First-principles data

Sb$_{3}$AsO$_{6}$ (P$\bar{1}$) was studied in an optimally tuned hybrid (PBE-based), where its tuned fraction of short-range exact exchange equals 22.5 % and its spread of the Wannier function used for tuning equals 1.02 Å².
Within DFT (PBEsol), L12 PdAu$_{3}$ is found to have a modulus of rigidity (Hill average) of 27.79 GPa, a polycrystalline Young's modulus (Hill) of 79.32 GPa, a highest Γ-point phonon frequency of the simulation cell of 173.7 1/cm, an enthalpy of mixing ΔH$_{mix}$ with respect to pure Fm$\bar{3}$m palladium and Fm$\bar{3}$m gold of -70.76 meV/atom, a Poisson's ratio from the Hill-averaged bulk and shear moduli of 0.427 and a longitudinal sound speed in the polycrystalline material of 3.511 km/s.
SrPd5 (P6/mmm) was studied in WC, where its calculated E$_{g}$ equals 0.00 eV.
ordered In$_{0.5}$Al$_{0.5}$P (P3m1) was studied in DFT (r2SCAN), where its hole effective mass (harmonic mean over directions) equals 0.312 m0.
fluorite cadmium fluoride (under biaxial strain of +1.6% in the (001) plane) was studied in MS2, where its electron effective mass m* equals 0.38 m0. Experimentally, unstrained CdF2 (Fm-3m) has an electron mass of 0.4 m_e.
a (110)-oriented B2 LaAg surface was studied in RPBE, where its ΔE_N (RPBE) equals -1.37 eV.
Within a symmetry test for piezoelectricity, the sodium zinc phosphide NaZnP (P6$_{3}$/mmc) is found to have a largest shear piezoelectric strain constant of 0.0 pC/N.
Within DFT (PBEsol), mercury dihydride (P4$_{2}$/mnm) (remark: without LO-TO splitting) is found to have a highest optical phonon frequency at Γ of 1872 1/cm.
Within DFT (r2SCAN), intermetallic LiTiPt$_{2}$ (I4/mmm) is found to have a solar absorptance of a flat surface of 38 %, a −ε′/ε″ (350 nm) of 0.15, a reflectance (350 nm) of 53 %, a visible light transmittance of a film 10 nm thick of 21 %, a polarization contrast in reflectance at 350 nm of 3 points and a second-highest principal plasma energy divided by the highest of 0.33.
nitryl chloride (P$\bar{4}$2$_{1}$m) was studied in optB86b-vdW, where its crystallographic density D$_{x}$ equals 1.78 g/cm^3.
cubic scandium nitride was studied in PBEsol, Reuss's bound at 300 K, where its PBEsol Reuss bulk modulus K$_{R}$ at 300 K equals 204.8 GPa. In experiments on ScN (Fm-3m), the bulk modulus is 221 GPa (powder, synchrotron XRD in a diamond anvil cell to 53.9 GPa).
Within at 0 K, r²SCAN, wurtzite BeO (P63mc) is found to have a max. clamped EO coefficient r$_{ij}$ of 1.35 pm/V, a clamped (n³r)_max of 7.0 pm/V and a maximum clamped EO figure of merit n³r/ε$_{r}$ (ε$_{r}$ in the field direction) of 0.93 pm/V.